Computed values

CsRb2Ag3AsP in R3m, No. 160 by LDA => cell volume per atom 27.3 Å³/atom
ScTiNi4Al2 in P4/mmm by vdW-DF3-opt2 => cell volume per atom 13.0 Å³/atom
Zr2MoPd in P4/mmm, No. 123 by vdW-DF3-opt1 => cell volume per atom 18.1 Å³/atom
YMgAg in Pnma, No. 62 by r2SCAN => cell volume per atom 23.4 Å³/atom [experiment: YMgAg (P-62m): volume = 23.37 Å³/atom (diffraction)]
Al2PAs in P-4m2 by LDA => cell volume per atom 21.2 Å³/atom
YScCu2O2S2 in P4mm, No. 99 by r²SCAN+D3(BJ)-ATM => cell volume per atom 14.2 Å³/atom
Ti5Co2 in C2/c, No. 15, at 10 gigapascals by HSE06 (remark: doubtful: the cell's symmetry or starting geometry may have kept it from a lower structure) => cell volume per atom 14.2 Å³/atom
wurtzite GaAs in P6_3mc, No. 186, biaxial ε_∥ = +1.5%, (11-20) plane by Tersoff (force field) => cell volume per atom 23.0 Å³/atom [experiment: unstrained GaAs (F-43m): volume = 22.59 Å³/atom (diffraction)]
CaAgSe2 in P1, No. 1 by r2SCAN => cell volume per atom 24.2 Å³/atom
ScLaPt2Al2 in P-3m1, No. 164 by PBEsol => cell volume per atom 19.7 Å³/atom
Cu2FeSc4AlO10 in P-6m2, No. 187 by r²SCAN+U => cell volume per atom 11.7 Å³/atom
ZnTiMoO6 in R3, No. 146 by r²SCANh => cell volume per atom 11.9 Å³/atom